DFT results

Q: What does MACE-MPA-0 (machine-learned potential) give for rutile GeO2 (+1.5% biaxial strain in the (001) plane)?
A: The average volume per atom is 10 Å³ per atom.
Measurements on unstrained GeO2 (P42/mnm) find a volume of 9.23 Å³/atom (diffraction).

Q: What does PBE+D3(BJ) give for WMo3S4Te4 [Pm] (+1% biaxial strain in the (001) plane)?
A: The average volume per atom is 21 Å³ per atom.

Task: estimate the DFT (PBEsol) result for ordered GaAs0.75P0.25 [P-43m].
Answer: average volume per atom 22 Å³ per atom

Q: What does r2SCAN+rVV10 give for AlCsAs2 [P4_2/mnm]?
A: The average volume per atom is 29 Å³ per atom.

Q: What does r2SCAN+U give for Sc3Fe5O12 [Ia-3d]?
A: The average volume per atom is 11 Å³ per atom.

Q: What does PET-OMAD-S (machine-learned potential) give for YLaO3 [P3m1]?
A: The average volume per atom is 15 Å³ per atom.

Task: estimate the DFT (PBEsol) result for ScAl2N3 [P3m1].
Answer: average volume per atom 12 Å³ per atom

Task: estimate the SevenNet-0 (machine-learned potential) result for rhombohedral NaN3 (+1% uniaxial strain along [11-20]).
Answer: average volume per atom 15 Å³ per atom

Task: estimate the optB88-vdW result for body-centered cubic Li.
Answer: average volume per atom 20 Å³ per atom
Measurements on Li (Im-3m) find a volume of 21.05 Å³/atom (20 K, diffraction).

Q: What does PET-MAD-S 1.6 (machine-learned potential) give for zinc-blende ZnS [F-43m]?
A: The average volume per atom is 20 Å³ per atom.
In experiments on it, the volume is 19.78 Å³/atom (diffraction).

Task: estimate the r2SCAN meta-GGA result for ThAc2CaAs4 [P4/mmm].
Answer: average volume per atom 30 Å³ per atom

Task: estimate the PET-OMAD-S (machine-learned potential) result for ordered BaTe0.75Se0.25 [Pm-3m].
Answer: average volume per atom 40 Å³ per atom

Task: estimate the DFT (PBE) result for Hf2SrBaO6 [P4/mmm].
Answer: average volume per atom 15 Å³ per atom

Q: What does r2SCAN meta-GGA give for Ag3SCl [R3]?
A: The average volume per atom is 22 Å³ per atom.

Task: estimate the PET-OMAD-S (machine-learned potential) result for rock salt NaF.
Answer: average volume per atom 13 Å³ per atom
Experiment gives it a volume of 12.44 Å³/atom (303 K, diffraction).

Q: What does DFT (PBEsol) give for VTaO5 [P4/nmm]?
A: The average volume per atom is 13 Å³ per atom.
Experiment gives VTaO5 (Pnma) a volume of 16.19 Å³/atom (diffraction).

Task: estimate the PET-OMAD-S (machine-learned potential) result for ordered Si0.5Sn0.5 [P6_3mc] (+0.75% biaxial strain in the (0001) plane).
Answer: average volume per atom 27 Å³ per atom

Task: estimate the r2SCAN meta-GGA result for Pd3La3AsP2 [P6_3/mmc].
Answer: average volume per atom 22 Å³ per atom

Q: What does r2SCAN+rVV10 give for Sn3BaI8 [R-3m]?
A: The average volume per atom is 43 Å³ per atom.

Task: estimate the PBEsol+D3(BJ) result for fluorite CaF2 (+1.5% uniaxial strain along [001]).
Answer: average volume per atom 13 Å³ per atom
As measured, unstrained CaF2 (Fm-3m) has a volume of 13.59 Å³/atom (298 K, diffraction).

Q: What does r2SCAN meta-GGA give for VFeO3 [Pna2_1]?
A: The average volume per atom is 10 Å³ per atom.

Task: estimate the vdW-DF result for B2 ZnY.
Answer: average volume per atom 24 Å³ per atom
Measurements on ZnY (Pm-3m) find a volume of 22.90 Å³/atom (diffraction).

Q: What does DFT (PBE) give for Zn11Ir6Ce2 [R-3m]?
A: The average volume per atom is 16 Å³ per atom.

Q: What does r2SCAN meta-GGA give for NbCo2Si2 [I4/mmm]?
A: The average volume per atom is 13 Å³ per atom.